Benchmark for fluorite-type SrF2

Lattice thermal conductivity at 300 K
- calculated, PET-MAD-S 1.6+D3(BJ) (machine-learned potential): 9.823 W/(m K)
- calculated, DFT (r2SCAN): 10 W/(m K)
- calculated, PET-OMAD-S (machine-learned potential): 7.442 W/(m K)
- calculated, PET-OMat-S (machine-learned potential): 6.098 W/(m K)
- calculated, Boltzmann equation in r²SCAN: 10.07 W/(m K)
- calculated, PET-MAD-S 1.6 (machine-learned potential): 8.932 W/(m K)
- calculated, DFT-PBEsol: 8.031 W/(m K)
- experiment: 9.9 W/(m K) (thermal conductivity, 295 K)

Debye temperature
- calculated, DFT (r2SCAN): 378 K
- calculated, r²SCAN0: 387 K
- calculated, LAK: 395 K
- calculated, HSE06+D3: 378 K
- calculated, DFT-PBEsol: 371.5 K
- calculated, BLYP: 355 K
- calculated, DFT (LDA): 386.3 K
- calculated, optB88-vdW: 369 K
- calculated, PBE0: 374 K
- calculated, AM05: 371 K
- calculated, r²SCAN+rVV10: 378.2 K
- calculated, DFT-PBE: 358 K
- calculated, hybrid DFT (HSE06): 372 K
- calculated, vdW-DF2: 358 K
- experiment: 378 K (cubic, single crystal)
- experiment: 380 K (from elastic constants, ultrasonic elastic constants at low temperature)

Heat capacity at 300 K
- calculated, PET-OMAD-S (machine-learned potential): 70.17 J/(K mol SrF2)
- calculated, DFT (LDA): 68.64 J/(K mol SrF2)
- calculated, DFT (r2SCAN): 69.24 J/(K mol SrF2)
- calculated, DFT-PBEsol: 69.78 J/(K mol SrF2)
- experiment: 69.9 J/(mol K) (heat capacity, polycrystal, cast)
- experiment: 68.4 J/(mol K) (heat capacity, 274 K)